First-principles data

LAK run on triclinic MgCdPbSiPAs₃ in #1 finished: atomic volume = 26.9 Å³ per atom
r²SCAN run on tetragonal Rh₂FeSi in #139 finished: atomic volume = 12.9 Å³ per atom
r2SCAN+rVV10 run on monoclinic La₄PtTeSe₂ in #10 finished: atomic volume = 29.6 Å³ per atom
r²SCAN run on tetragonal BaSr₃Ni₄Si₄ in #107, at 1 GPa finished: atomic volume = 23.6 Å³ per atom
PET-OMat-S+D3(BJ) (machine-learned potential) run on AgHg2GaSe3S in Cm finished: atomic volume = 26.1 Å³ per atom
r²SCAN run on TiPt3 in Pmmn finished: atomic volume = 15.2 Å³ per atom [observed: TiPt3 (P-3m1): volume 14.61 Å³/atom (diffraction)]
r²SCAN run on tetragonal Nb₃W₄Mo in #139 finished: atomic volume = 16.5 Å³ per atom
rev-vdW-DF2 run on triclinic ScSeCl₇ in #1 finished: atomic volume = 27.8 Å³ per atom
GGA-PBEsol run on tetragonal NbV₃Ir₄ in #139 finished: atomic volume = 14.0 Å³ per atom
PET-OMat-S (machine-learned potential) run on tetragonal ScZr₃Cu₄ in #139, I4/mmm order with 50% unlike pairs finished: atomic volume = 17.3 Å³ per atom
r²SCAN run on trigonal AgCu₈ in #162, -0.5% uniaxial strain along [1-100] finished: atomic volume = 12.1 Å³ per atom
SevenNet-0 (machine-learned potential) run on BaSrAu3Al4As in Pmm2 finished: atomic volume = 22.5 Å³ per atom
PET-OMat-S (machine-learned potential) run on monoclinic AuAs in #11 finished: atomic volume = 19.5 Å³ per atom
GGA-PBEsol run on orthorhombic ZrPt₄Hg₃Au in #42 finished: atomic volume = 17.4 Å³ per atom
HISS run on Nb3Au in Pm-3n, +3% biaxial strain in the (111) plane finished: atomic volume = 18.0 Å³ per atom [observed: unstrained Nb3Au (Pm-3n): volume 17.73 Å³/atom (diffraction)]
GGA-PBEsol run on triclinic Nb₄Mo in #2 finished: atomic volume = 17.0 Å³ per atom